Simulation summary

DFT-r2SCAN predicts that TlY2BiTa2O12 (P2/c) has a magnetic moment per atom of 0.00 μB/atom. DFT-r2SCAN gives NbFeSi (Pnma) a magnetic moment per atom of 0.00 μB/atom. DFT-r2SCAN predicts that LuYO3 (P6_3/mmc) has a magnetic moment per atom of 0.00 μB/atom. DFT-r2SCAN predicts that SnPO3Cl3 (C2/m) has a magnetic moment per atom of 0.00 μB/atom. DFT-r2SCAN predicts that Ru7IrB16 (Imm2) has a magnetic moment per atom of 0.00 μB/atom. DFT-r2SCAN gives Fe6CN2 (C2/m) a magnetic moment per atom of 0.58 μB/atom. r2SCAN+U gives In2VF6 (P2_1/c) a magnetic moment per atom of 0.00 μB/atom. r2SCAN+U predicts that Na3Mg2WO6 (C2/m) has a magnetic moment per atom of 0.00 μB/atom. DFT-r2SCAN predicts that CoNi3 (Pmmn) has a magnetic moment per atom of 1.03 μB/atom. Measurements on Co0.25Ni0.75 (alloy, fcc, Fm-3m) find a saturation moment per atom of 0.876 μB (298 K). v2-sregTM gives BaCoC2O6 (R-3m) (spins ferromagnetic) a magnetic moment per atom of 0.30 μB/atom. LC-ωPBE predicts that langasite Ba3Fe3Si2TaO14 (++− spin pattern) has a magnetic moment per atom of 0.22 μB/atom. rev-vdW-DF2 gives NiTe2O6F2 (P-3) a magnetic moment per atom of 0.18 μB/atom. B1WC predicts that gadolinium scandate (GdScO3) (Pnma) has a magnetic moment per atom of 1.40 μB/atom. DFT-r2SCAN gives Mg14MnSb (P-6m2) a magnetic moment per atom of 0.00 μB/atom. DFT-r2SCAN predicts that Pt2FeGa (I4/mmm) has a magnetic moment per atom of 0.87 μB/atom. r2SCAN+rVV10 gives MgPNS2 (Cmc2_1) a magnetic moment per atom of 0.00 μB/atom. DFT-r2SCAN predicts that Fe2AlB2 (Cmmm) has a magnetic moment per atom of 0.60 μB/atom. When it is measured, the saturation moment per atom is 0.5 μB (orthorhombic AlFe2B2 type, powder, SQUID magnetometry). r2SCAN+rVV10 predicts that Ca6P2N (P21/c) has a magnetic moment per atom of 0.11 μB/atom. DFT-r2SCAN gives MgB2C (Cmcm) a magnetic moment per atom of 0.00 μB/atom. r2SCAN+U+rVV10 gives TiW2O7 (Cmmm) (remark: the magnetic order is undecided) a magnetic moment per atom of 0.00 μB/atom. r2SCAN+U predicts that Sr11LaFe6Mo6O36 (P1) has a magnetic moment per atom of 0.15 μB/atom. DFT-r2SCAN gives TaCrSi2 (Pbam) a magnetic moment per atom of 0.00 μB/atom. DFT-r2SCAN gives Hf4CoSi (P4/mcc) (remark: the magnetic order is undecided) a magnetic moment per atom of 0.00 μB/atom. DFT-r2SCAN predicts that ScHfC2 (R-3m) has a magnetic moment per atom of 0.00 μB/atom. DFT-r2SCAN predicts that V9O17 (P-1) has a magnetic moment per atom of 0.42 μB/atom. DFT-r2SCAN gives Sc4Hf3O12 (P-1) a magnetic moment per atom of 0.00 μB/atom. DFT-r2SCAN gives CoPd4Pt2Cu (P4/mmm) (remark: the magnetic order is undecided) a magnetic moment per atom of 0.45 μB/atom. DFT-r2SCAN gives La2Mg4CoCu (Amm2) a magnetic moment per atom of 0.00 μB/atom. DFT-r2SCAN predicts that Hf2Ti3Zn3 (Pmmm) has a magnetic moment per atom of 0.00 μB/atom. DFT-r2SCAN gives TiMnCo2Ir2In2 (P-4m2) a magnetic moment per atom of 0.69 μB/atom. r2SCAN+rVV10 predicts that CaAuBi (F-43m) has a magnetic moment per atom of 0.00 μB/atom. DFT-r2SCAN gives RbTi10Nb5Tl2PbSn4 (C2/m) a magnetic moment per atom of 0.00 μB/atom.